InTe (Fm-3m); PBEsol, quasi-harmonic to first order, at constant pressure; heat capacity at constant pressure at 300 K by PBEsol 51.6 J/(mol K); vs experiment: InTe (I4/mcm): heat capacity 50.68 J/(mol K) (298.15 K, adiabatic calorimetry)
YPt4Ge12 (Im-3); PBEsol, quasi-harmonic to first order, at constant pressure, with the electrons' part, if any; heat capacity at constant pressure at 300 K by PBEsol 420 J/(mol K)
ordered GaP0.5Sb0.5 (P-4m2); DFT-PBEsol; softest optical mode frequency at q = 0 (negative if unstable) 67.96 cm^-1; mean linear thermal expansivity at 300 K 5.986 ppm/°C; linear thermal expansivity normal to the c-axis at 300 K 6.297 ppm/°C; linear expansion coefficient α_∥c at 300 K 5.363 ppm/°C; Grüneisen parameter at 300 K 0.735; heat capacity at constant pressure (300 K) 46.18 J/(mol K)
zinc-blende ZnSe (F-43m); DFT-PBEsol; mean linear thermal expansivity at 300 K 7.155 ppm/°C; Grüneisen parameter at 300 K 0.799; heat capacity at constant pressure (300 K) 47.54 J/(mol K); entropy at 298.15 K 72.54 J/(mol K); vs experiment: linear thermal expansion coefficient 7.6 10⁻⁶/K (zincblende), Grüneisen parameter 0.75 (high-temperature value, thermal expansion), heat capacity 49 J/(mol K) (300 K), standard entropy 68.1 J/(mol K) (α, 298.15 K, Knudsen effusion)
PtCu3 (Pm-3m), at 4.5 GPa; DFT-PBEsol; softest optical mode frequency at q = 0 (negative if unstable) 149.5 cm^-1; mean linear thermal expansivity at 300 K 10.13 ppm/°C; Grüneisen parameter at 300 K 2.040; heat capacity at constant pressure (300 K) 96.88 J/(mol K); entropy at 298.15 K 130.92 J/(mol K)
Ho2Ni2BeB6 (Cmmm), element: Be; a learned potential, harmonic, on a structure that the potential relaxed and DFT didn't; edge ratio ν_high/ν_low of the lowest-lying vibrational band gap predicted by an ML potential (1 for a gapless spectrum) 1.13; ZPE (MLIP) 78.5 meV atom⁻¹; vibrational entropy at 298 K from a machine-learning potential 179 J/(mol K); beryllium phonon band centre from a machine-learned interatomic potential 416 cm^-1; one-dimensional root-mean-square displacement of beryllium at 298 K (MLIP) 0.085 Å
BeHfSi (P63/mmc); PET-OMAD-S (machine-learned potential); softest optical mode frequency at q = 0 (negative if unstable) 134.2 cm^-1; mean linear thermal expansivity at 300 K 5.730 ppm/°C; linear thermal expansivity normal to the c-axis at 300 K 8.917 ppm/°C; linear expansion coefficient α_∥c at 300 K -0.644 ppm/°C; Grüneisen parameter at 300 K 1.082; heat capacity at constant pressure (300 K) 58.44 J/(mol K)
elpasolite Cs2NaLuCl6; PBEsol, harmonic; upper bound over lower bound of the lowest phononic bandgap from DFT-PBEsol (taken as 1 without a gap) 1.19; ZPE (PBEsol) 21.3 meV atom⁻¹; S_vib (298 K, PBEsol) 467 J/(mol K); PBEsol harmonic phonon heat capacity C_V at 298 K 240 J/(mol K); ω_tilt of the octahedra (PBEsol, negative if imaginary) 13 cm^-1
MgNi4O5 (I4/m); PET-OMat, quasi-harmonic to first order, at constant pressure (on a structure that the potential relaxed and DFT didn't); heat capacity at constant pressure at 300 K by a learned potential 207 J/(mol K)
rock-salt NaF (Fm-3m); PBEsol, harmonic; upper bound over lower bound of the lowest phononic bandgap from DFT-PBEsol (taken as 1 without a gap) 1; ZPE (PBEsol) 40.6 meV atom⁻¹; S_vib (298 K, PBEsol) 52.0 J/(mol K); PBEsol harmonic phonon heat capacity C_V at 298 K 45.2 J/(mol K); vs experiment: standard entropy 51.5 J/(mol K) (villiaumite, 298 K), heat capacity 46.8 J/(mol K) (298 K)
MgPd6BBi (P4/nmm); PBEsol, quasi-harmonic to first order, at constant pressure, with the electrons' part, if any; heat capacity at constant pressure at 300 K by PBEsol 215.1 J/(mol K)
Pr2CoAlO6 (R-3); r2SCAN, quasi-harmonic to first order, at constant pressure, with the electrons' part, if any; r2SCAN-calculated heat capacity Cp at 300 K 191 J/(mol K)
beta-strontium carbodiimide (SrCN2); DFT-PBEsol; entropy at 298.15 K 86.32 J/(mol K)
Y3AgIr2 (P-3m1); DFT-PBEsol; mean linear thermal expansivity at 300 K 10.08 ppm/°C; Grüneisen parameter at 300 K 1.801; heat capacity at constant pressure (300 K) 149.58 J/(mol K); entropy at 298.15 K 255.24 J/(mol K)
pyrite-type ruthenium disulphide (RuS2); DFT-PBEsol; softest optical mode frequency at q = 0 (negative if unstable) 178.8 cm^-1; mean linear thermal expansivity at 300 K 5.951 ppm/°C; Grüneisen parameter at 300 K 1.494; heat capacity at constant pressure (300 K) 62.19 J/(mol K); entropy at 298.15 K 55.77 J/(mol K); vs experiment: heat capacity 60.81 J/(mol K) (powder, 298.15 K, adiabatic calorimetry), standard entropy 56.04 J/(mol K) (powder, 298.15 K, adiabatic calorimetry)
beta-strontium disilicide (SrSi2) (I41/amd); PET-OMAD-S (machine-learned potential); softest optical mode frequency at q = 0 (negative if unstable) 119.7 cm^-1; mean linear thermal expansivity at 300 K 21.10 ppm/°C; linear thermal expansivity normal to the c-axis at 300 K 32.18 ppm/°C; linear expansion coefficient α_∥c at 300 K -1.039 ppm/°C; Grüneisen parameter at 300 K 1.960; heat capacity at constant pressure (300 K) 70.86 J/(mol K)
Ta2TiB6 (R-3m); DFT-PBEsol; mean linear thermal expansivity at 300 K 5.074 ppm/°C; Grüneisen parameter at 300 K 1.546; heat capacity at constant pressure (300 K) 143.19 J/(mol K); entropy at 298.15 K 115.74 J/(mol K)
Ba3Al3SiGe2H3 (R3); DFT-PBEsol; orientationally averaged electronic relative permittivity ε_r,∞ 15.27; mean linear thermal expansivity at 300 K 12.20 ppm/°C; Grüneisen parameter at 300 K 1.170; heat capacity at constant pressure (300 K) 227.4 J/(mol K); entropy at 298.15 K 312.7 J/(mol K); direction-averaged n(0) 3.907
PdBr2 (palladium dibromide) (R-3m); r2SCAN+rVV10, harmonic; ratio of the frequencies just above and just below the lowest phonon gap in r2SCAN (1 for a gapless spectrum) 1.09; ZPVE (r²SCAN) 22.9 meV atom⁻¹; vibrational entropy S_vib at 298 K (r2SCAN) 120.9 J/(mol K); harmonic vibrational heat capacity at 298 K calculated with r2SCAN 72.3 J/(mol K); vs experiment: PdBr2 (monoclinic, P21/c): standard entropy 140 J/(mol K)
CsRb2SiF7 (P4/mbm), element: Rb; a learned potential, harmonic, at constant volume, on a structure that the potential relaxed and DFT didn't; harmonic heat capacity at 298 K by a learned potential 226 J/(mol K)
CoFeO4 (Cmmm); PBEsol, harmonic, at constant volume; PBEsol harmonic phonon heat capacity C_V at 298 K 102.0 J/(mol K)
NiMnF6 (R-3); harmonic phonons (r2SCAN+U, with PBE+U's Born charges); ⟨ω_ph⟩ (r2SCAN+U) 327 cm^-1; maximum phonon frequency (r2SCAN+U) 711 cm^-1; E_ZPE (r²SCAN+U) 60.9 meV atom⁻¹; r2SCAN+U harmonic constant-volume heat capacity at 298 K 159.2 J/(mol K)
Ag2ZnBr4 (Fd-3m); r2SCAN+rVV10, quasi-harmonic to first order, at constant pressure; r2SCAN-calculated heat capacity Cp at 300 K 173.6 J/(mol K)
ordered In0.5Al0.5Sb (P3m1); DFT-PBEsol; entropy at 298.15 K 78.26 J/(mol K)